DFT results

r2SCAN+rVV10 shifted to the HSE06 gap gives BaBiBSe4 [P2_1/m, No. 11] a computed E_onset − Eg of 0.39 eV, an optical absorption edge at 10 μm⁻¹ (direct transitions only) of 2.46 eV, an optical absorption coefficient for vertical transitions at a wavelength of 589 nm of 0.53 per μm and a photovoltaic efficiency limit of a 0.5 μm film from direct optical transitions of 17.2 %.

r2SCAN predicts that Mn3Si (1 0 0) [Pm-3n, No. 223] has a surface energy of 1.7 J m⁻².

r2SCAN predicts that skutterudite IrP3 (3 1 0) (outermost layer half a layer of Ir, subsurface P, from the bulk band edges) has a VBM depth below vacuum of 4.0 eV.

r2SCAN shifted to the HSE06 gap predicts that Li5PaS5 [C2/m, No. 12] has a long-wavelength refractive index of 2.22, an ε_inf of 4.92, a refractive index at a wavelength of 589 nm of 2.37, a static electronic birefringence of 0.027, a refractive-index anisotropy at 589 nm of 0.050 and a reciprocal dispersive power of 9.2.

r2SCAN predicts that Zn2AgB [R3m, No. 160] has an average DOS within approximately ±0.2 eV of the Fermi level of 0.210 states/eV per atom, a ⟨vF⟩ of 9.588 10⁵ m/s, a direction-averaged Drude plasma frequency of 7.725 eV, an intraband plasma frequency ωp (E ∥ ab) of 8.217 eV, a ħω_p,c of 6.631 eV and a directionally averaged resistivity–mean free path product of 9.783 10⁻¹⁶ Ω m².

r2SCAN+rVV10 gives GaSF [P3m1, No. 156] an average electron effective mass of 0.29 m0.

the study of a defect (r2SCAN, against HSE06's band edges) gives interstitial Ta in BiNbO4 [P-1] a defect formation energy E_f (EF at midgap, most favorable chemical potentials) of 1.57 eV and a formation energy of the interstitial with the Fermi level at midgap, referenced to the pure element of -3.21 eV.

r2SCAN predicts that Zr2Pt2GaAs [I-42d, No. 122] has a mass density of 10.07 g/cm3, an average distance from each atom to its closest neighbor of 2.657 angstrom, a cell length a of 6.172 angstrom, a unit-cell parameter c of 12.42 angstrom and a mean bond length between the As site and its 4 nearest neighbours of 2.680 angstrom.

r2SCAN+rVV10 gives ordered AgGaTe1.5S0.5 [C2, No. 5] (at T = 300 K) a median phonon MFP for thermal transport of 11 nm, a median group velocity of heat-carrying phonons of 1.5 km/s and a median τph (heat carriers) of 7.1 ps.

r2SCAN predicts that LuGa3O6 [P21/c] has a net magnetization of 0.0 μB/atom.

r2SCAN gives La2Co2Ni [C2/m] a lanthanum 5d density of states at the Fermi energy per eV per lanthanum atom of 0.54, a lanthanum 4f density of states at the Fermi energy per eV per lanthanum atom of 0.077, a cobalt 3d density of states at the Fermi energy per eV per cobalt atom of 0.51 and a nickel 3d density of states at the Fermi energy per eV per nickel atom of 0.48.

r2SCAN+rVV10 predicts that Sr3YSe4 [Cmmm, No. 65] has an elastic modulus c11 of 99.7 GPa, an elastic modulus c12 of 15.8 GPa, an elastic modulus c13 of 52.5 GPa, an elastic modulus c22 of 135 GPa, an elastic modulus c23 of 14.8 GPa and an elastic modulus c33 of 99.3 GPa.

PBEsol gives BaMgPH [P3m1] a static k value of 16.

r2SCAN shifted to the HSE06 gap predicts that La7VO7Se5 [Cmcm, No. 63] has a na(589 nm) of 2.46, a RI at 589 nm (along b) of 2.32 and a refractive index nc at 589 nm of 2.35.

r2SCAN gives tin-119 Mössbauer spectra of La2MgRh3Sn4 [P-4m2, No. 115] a mean IS (vs. CaSnO3 or SnO2) of 1.69 mm/s.

r2SCAN gives Y12Co6Ga [Im-3, No. 204] a magnetisation μ0M of 0.028 T and a spin polarisation at the Fermi level of -43 %.

r2SCAN gives Rb10Au4Se [R-3m, No. 166] a gold 5d density of states at the Fermi energy per eV per gold atom of 0.006 and a selenium 4p density of states at the Fermi energy per eV per selenium atom of 0.10.

r2SCAN+rVV10 with HSE06 band edges gives Mg_Cd in ordered Mg0.2Cd0.8S [I-4, No. 82] (at the chemical potential limit most favorable to the defect) a defect formation energy ΔHD,q (q = +2, EF = EV) of 0.58 eV and a defect formation energy ΔHD,q (q = 0, EF = EV) of 0.08 eV.

r2SCAN predicts that CaAu4InGa2 [R-3m, No. 166] has a spectral width of the hyperbolic regime of 0.00 eV and an average interband contribution to Im(ε) in the 800–2500 nm range of 47.

When BaWO4 (I41/a) is measured, the thermal conductivity is 2.256 W/(m K) (single crystal, along c, 323.15 K, laser flash diffusivity with measured specific heat and density). HSE06 gives BaWO4-II (temperature: 300) a κL along c at 300 K (HSE06, phonon BTE) of 1.15 W/(m·K).

r2SCAN+rVV10 gives Sr3Si2P4 [C2/c, No. 15] (remark: without LO-TO splitting) a top zone-centre optical mode of 502 cm^-1.

r2SCAN predicts that W2Mn3Si [P63/mmc] has an electric field gradient Vzz at Si of -4.25 ×10²¹ V/m² and a Si-site field-gradient asymmetry parameter of 0.00.

MACE-MPA-0+D3(BJ) (machine-learned potential) predicts that HfSnPtSe6 [Cm, No. 8] has a lowest zone-centre optic mode frequency (negative when imaginary) of 45.47 cm^-1.

r2SCAN predicts that Rh5HgGa4 (1 1 0) [P4/mmm, No. 123] has an electron work function of 4.8 eV.

PBEsol gives ordered Ti0.5Zr0.5NbSi [I4mm, No. 107] a bulk modulus B of 160 GPa.

r2SCAN gives HfFeRhGa [F-43m, No. 216] a rigidity modulus of 96.8 GPa, a modulus of elasticity of 245 GPa, a ν of 0.27, a mass density of 11.7 g/cm3, a bulk modulus B of 174 GPa and a universal anisotropy index A^U of 0.05.

r2SCAN+rVV10 predicts that C4H8N12O6 [P2_1/c, No. 14] has a minimum H–N interatomic distance of 1.02 angstrom, a minimum C–H interatomic distance of 1.08 angstrom, a nearest-neighbour spacing d(N–N) of 1.25 angstrom, a minimum O–N interatomic distance of 1.25 angstrom and a minimum C–N interatomic distance of 1.29 angstrom.

r2SCAN gives SrZn4Ga2 [Cmmm, No. 65] a volume per atom of 18 Å^3/atom.

rMGGAC predicts that RbBrCl2 [R-3m, No. 166] (under biaxial strain of -2% in the (0001) plane) has an average electron effective mass of 1.44 m0.

r2SCAN predicts that NiPd2Cu6 [C2/m] has a volume per atom of 12 Å^3/atom.

HSE06 with spin-orbit coupling gives ordered Sn0.5Si0.5Te [Cm, No. 8] a difference between the direct and fundamental band gaps (HSE06+SOC) of 0.15 eV and a SOC-induced band gap narrowing (HSE06) of 0.10 eV.

r2SCAN + spin-orbit coupling gives LiCdPO4 [Pna21] a valence-band spin splitting of 0.00 meV and a spin-splitting energy ΔE (CB) of 0.00 meV.